C28H26Si2 (P-1) by r2SCAN+rVV10 => electron DOS mass mde 4.6 m_0, effective density of states for electrons at T = 300 K 2.4e+20 per cm³, energy offset of the second conduction band from the first 1.78 eV, hole effective mass mh* 7.7 m_0, valence-band density-of-states effective mass 7.1 m_0, effective density of states for holes at T = 300 K 4.8e+20 per cm³
BaCeO3 (Pnma) by r2SCAN => hole effective mass along a 1.5 m_0, c-axis hole effective mass 2.1 m_0, hole mass along the b-axis 2.6 m_0
LiGaSe2 (I-42d, no. 122) by mBEEF => V/N 23.4 A^3/atom; vs experiment: LiGaSe2 (Pna21): volume = 22.98 Å³/atom (diffraction)
CaCo2 (Fd-3m, no. 227) by r2SCAN => magnetization M 0.94 μB/atom
Fr2NaCrH6 (P-3m1, no. 164) by r2SCAN => absolute value of the spin moment μS at the Cr site (SOC included) 2.17 μ_B
AgZr6Sn (P-6m2, no. 187) by LDA (remark: doubtful: it includes the strain energy of another functional's geometry) => ΔHf -0.23 eV/atom
ilmenite-type LiAsO3 by r2SCAN => separation between the STH level and the top of the valence band 2.34 eV, hole self-trapping energy 0.95 eV
ScMg3 (P63/mmc, no. 194) by r2SCAN => unscreened Drude plasma energy 4.21 eV, smallest eigenvalue of the unscreened plasma frequency tensor 4.14 eV, lowest plasmon frequency 11.53 eV, plasmonic figure of merit −ε′/ε″ at 633 nm 0.69, solar absorptance of an opaque sample 35 %, luminous transmittance T_lum for a 10 nm thin film 32 %